First-principles data

compound & space group & case & method & remark & calculated band gap [eV] & measured \\
\hline
rhombohedral Mo4Sb2Te11 & R3 & - & HSE06 & - & 1.10 & - \\
trigonal InSiTe3 & P-31m & ε_biax = +2.4% in the (0001) plane & HSE06+D3 & - & 1.00 & - \\
monoclinic Ca3Ga2Cl8 & C2/m & - & HSE06 & - & 4.97 & - \\
InSbTe2 & R3m & (11-20) surface, 10.7 Å film & WC & doubtful: the gap is so narrow that the bands may be crossed or inverted & 0.07 & - \\
LiAgBi2ZrO4Se2 & I-4m2 & - & r2SCAN & - & 1.19 & - \\
trigonal K3Zn2PdF9 & P-3m1 & - & HSE06 & - & 3.70 & - \\
orthorhombic SiB3 & Imma & - & HSE06 & - & 2.18 & band gap 2.0 eV (diffuse reflectance) \\
orthorhombic CaGa2Te4 & Cccm & - & HSE06 & - & 0.94 & - \\
monoclinic SbB3O6 & C2 & - & DD-r2SCANH with spin-orbit coupling & - & 6.75 & - \\
Ca & - & film, in (0001) orientation,, around 13 angstroms thick, outermost calcium swapped out for lanthanum & HSE06 & - & 0.00 & - \\
tetragonal Ba9Ga4 & I4/m & (001) slab, 8.4-Å-thick slab & r2SCAN & - & 0.00 & - \\
YAlO2S & P4mm & -1.2% biaxial strain in the (001) plane & PBE0 & - & 5.45 & - \\
cubic ordered In0.75Al0.25P & P-43m & - & HSE06 & - & 2.01 & In0.75Al0.25P (alloy, P63mc): band gap 2.05 eV (nanostructure, 300 K, cathodoluminescence) \\
orthorhombic AgCu2Pt & Ama2 & - & HSE06 & - & 0.00 & - \\
GdSc4 & I4/mmm & - & PBEsol & not the ground state & 0.00 & - \\
tetragonal YZnAsO & P4/nmm & in the LaZnAsO lattice & HSE06 & - & 1.68 & unstrained YZnAsO (P4/nmm): band gap 1.9 eV (optical) \\
tetragonal LaZnSn2Si & I4mm & - & PBEsol & - & 0.00 & - \\
RbCmSe2 & R-3m & - & HSE06 & - & 2.71 & - \\
orthorhombic In5As3Se3 & Pmm2 & - & HSE06 & - & 0.87 & - \\
tetragonal GeSi2P4 & P-42m & - & HSE06 & - & 0.40 & - \\
Mg3(BO3)2 & R-3c & - & HSE06 & - & 5.95 & - \\
hexagonal Ta3C2S & P63/mmc & in the Ta3B2S lattice & HSE06 & - & 0.00 & - \\
hexagonal CaMoB4 & P6/mmm & - & r2SCAN-L & - & 0.00 & - \\
tetragonal YScInAl & P4mm & - & WC & - & 0.00 & - \\
stishovite (SiO2) & P42/mnm & uniaxial strain ε = -2% along [100] & PBEsol & - & 5.50 & unstrained SiO2 (P42/mnm): optical gap 8.75 eV (single crystal, 290 K, optical absorption threshold) \\
Zn3TeO6 & R3 & - & HSE06 & - & 3.25 & - \\
Al2Si2O7 & Fd-3m & on the lattice of Sc2Si2O7 & HSEsol & - & 4.35 & - \\
Sr2NiSbN & P4/mmm & - & HSE06 & - & 0.00 & - \\
2H-WS2 & P63/mmc & +2.4% shear strain between [0001] and [11-20] & r2SCAN+D3(BJ) & - & 1.12 & unstrained WS2 (P63/mmc): band gap 1.38 eV \\
tetragonal TaW5Mo4 & P4/mmm & - & r2SCAN & - & 0.00 & - \\
monoclinic CdMgZn4O6 & Cm & - & HSE06@PBE & - & 2.45 & - \\
trigonal Tl3Cu2PdF9 & P-3m1 & - & HSE06 & - & 2.69 & - \\